Al₃CuLa₃Ge₂ [P6̄2m] by r²SCAN → ⟨q_Bader⟩(La) 1.34 e, ⟨q_Bader⟩(Cu) -1.24 e, ⟨q_Bader⟩(Al) 0.15 e, ⟨q_Bader⟩(Ge) -1.61 e
BeHgTe₂ [P4₂/m] by HSE06 → calculated direct band gap 2.09 eV, bandgap calculated with spin–orbit coupling (SOC) 1.91 eV
AuPt₆Fe₂ [C2/m] by r²SCAN → DOS at the Fermi level (SOC included) 0.70 per eV per atom
Sn₂Au₉W [P1], middle pair by HSE06 → DOS within ~0.4 eV of EF 0.363 states/eV per atom
Nb₂Se₉ [P1̄] by HSE06 + spin-orbit coupling → intrinsic thermopower at 900 K with a scattering rate proportional to the density of states -668 μV/K
P4̄m2 HgCdTe₂(100) [zincblende (110)]/Ibam Ba₂ZnAs₂(010) stack by r2SCAN+rVV10 → work of separation 0.48 J m-2, shortest nearest-neighbour distance across the interface 2.76 Å, interfacial dipole energy 1.74 eV
SnCuLuS₃ [P2₁/m] by SevenNet-l3i5 (machine-learned potential) (remark: without LO-TO splitting) → highest optical phonon frequency at Γ 289 1/cm
NiPd2Se4 [C2/m] by r²SCAN → bulk resistivity times mean free path along the axis where the product is largest 21.0 ×10⁻¹⁶ Ω m²
C₁₄H₁₂BF₂NO₂ [Cc] by r2SCAN+rVV10 shifted to the HSE06 gap → refractive index n (λ → ∞) 1.85, electronic contribution to the dielectric constant 3.42, refractive index n (λ = 589 nm) 2.01, optical anisotropy Δn in the long-wavelength limit 0.637, 589 nm birefringence 0.928, direct absorption edge (α = 1 μm⁻¹) 2.94 eV
ordered Cs₀.₅Na₂.₅As [Immm] by HSE06 → volume 33.1 Å3/atom
interface between crystalline Nb₃TiC₄ and a-Al₂O₃, with 4.5 interfacial O atoms per nm² by r2SCAN with HSE06 band edges (remark: a learned potential made the glass; doubtful) → p-type Schottky barrier height 4.248 eV
InNiAuAg [P3m1] by HSE06 → E_form 0.12 eV per atom
B₀.₉₃₃In₀.₀₆₇P [P6₃mc], chemically disordered alloy by r²SCAN → avg. NN spacing (B–P) 1.99 Å, avg. NN spacing (In–P) 2.36 Å
BeNaSb [P6₃/mmc], Sb 3d XPS peak, reference: antimony, in space group 166 by r²SCAN → core-level-to-VBM binding energy difference 527.18 eV, shift in binding energy -1.02 eV, initial-state component of the XPS chemical shift -1.72 eV, screening correction to the initial-state core-level shift 0.69 eV
PdTaTe₃S [Cm], on the lattice of PtPdTe3S by rev-vdW-DF2 → DOS within ~0.2 eV of EF 0.648 states/eV per atom
AlSBr [P2₁/m] by LDA (remark: doubtful: it includes the strain energy of another functional's geometry) → E_form -1.25 eV per atom
Pm₃CeRb₄S₈ [R3̄m] by r2SCAN+rVV10 → volume 28.8 Å3/atom
Fm-3m SrO(100) on P-3m1 La2O3(01-11), fit 2 by r2SCAN+rVV10 with HSE06 band edges → band offset VBM(film) − VBM(substrate) 0.142 eV, band offset CBM(film) − CBM(substrate) -0.357 eV
PdLaSiN [P4/nmm] by r²SCAN → La 5d PDOS at EF (states/eV/La atom) 0.46, La 4f PDOS at EF (states/eV/La atom) 0.11, Pd 4d PDOS at EF (states/eV/Pd atom) 0.40, Si 3p PDOS at EF (states/eV/Si atom) 0.38, N 2p PDOS at EF (states/eV/N atom) 0.13
Nb₂InYO₈ [P2] by r²SCAN → density ρ 5.780 g cm⁻³, mean nearest-neighbour distance 1.959 Å, unit cell dimension a 5.013 Å, unit-cell parameter b 5.719 Å, c-axis lattice parameter 5.192 Å, conventional unit cell angle β 92.76 degrees
C₁₄H₂₆N₂O₁₂Zn [P1̄] by HSE06 → calculated direct band gap 4.25 eV, bandgap calculated with spin–orbit coupling (SOC) 4.21 eV
CsBrF [I4/mmm] by r2SCAN+rVV10 → me* (DOS) 2.0 mₑ, 300 K effective density of conduction-band states NC 7.2e+19 per cm³, energy difference between the first and second conduction bands 2.48 eV, hole eff. mass 3.1 mₑ, hole density-of-states effective mass 9.5 mₑ, valence-band effective DOS at room temperature 7.3e+20 per cm³
Cd₂OS [Pna2₁], (100) slab by r2SCAN+rVV10 → surface IE (semilocal DFT) 6.37 eV, surface electron affinity Eea calculated with a semilocal XC functional 5.49 eV
gamma-lithium thiophosphate, (100) slab, Li-terminated, with S beneath, from the bulk band edges by HSE06 → surface EA 2.90 eV
PtMnTe [R3m], -1.5% uniaxial strain along [1-100] by r²SCAN → c-axis lattice parameter 10.99 Å, density ρ 9.995 g cm⁻³, mean nearest-neighbour distance 2.715 Å, minimum distance from Pt to its nearest neighbors 2.713 Å, d_max from Pt to its first coordination shell 2.749 Å
orthorhombic potassium cyanide [Pmmn], +6.75% shear strain between [001] and [100] by r²SCAN → mean nearest-neighbour distance 1.731 Å, minimum distance from C to its nearest neighbors 1.169 Å, d_max from C to its first coordination shell 1.169 Å
Zr3Fe7ZnAl [R3m] by r²SCAN → dNN(Fe–Fe) 2.43 Å, shortest Fe–Zn bond length 2.53 Å, shortest Zr–Fe bond length 2.82 Å, shortest Fe–Al bond length 2.85 Å, shortest Zr–Zn bond length 2.91 Å
Sn2IF3 [Cmcm], electrons by HSE06 + spin-orbit coupling → maximum PF/τ at room temperature 18 ×10¹⁰ W/(m K² s), maximum PF/τ at 600 K 49 ×10¹⁰ W/(m K² s), maximum PF/τ at 900 K 75 ×10¹⁰ W/(m K² s)
SnSr₆O₈ [Fm3̄m], electrons in the conduction band by r2SCAN + spin-orbit coupling → Seebeck coefficient S at room temperature and doping concentration 1e+18 cm⁻³ -376 μV/K, Seebeck coefficient S at room temperature and doping concentration 1e+19 cm⁻³ -188 μV/K, Seebeck coefficient S at room temperature and doping concentration 1e+20 cm⁻³ -56 μV/K
Fe₂SrOSe₂ [Pmmn] by r²SCAN → elastic stiffness C11 97.3 GPa, elastic stiffness C12 34.2 GPa, elastic stiffness C13 29.3 GPa, elastic stiffness C22 88.0 GPa, elastic stiffness C23 33.7 GPa, elastic stiffness C33 89.1 GPa
ordered K₀.₅Na₀.₅NbO₃ [Pm] by r2SCAN+D3(BJ) → average ε∞ 4.844, static refractive index n(0) averaged over directions 2.201; vs measured: K0.5Na0.5NbO3 (alloy, Amm2): electronic permittivity 4.8 (99% dense, 295 K, oscillator fit to infrared reflectivity and THz spectra); K0.5Na0.5NbO3 (alloy, Amm2): refractive index 2.23 (film, at 670 nm, along c, 298 K, approximate value, waveguide refractometry)
Cu₂GeSe₂S [Cmc2₁] by an optimally tuned hybrid (PBE-based, with a spin-orbit correction) → offset of the lowest direct gap above the band gap, calculated with the optimally tuned hybrid 0.00 eV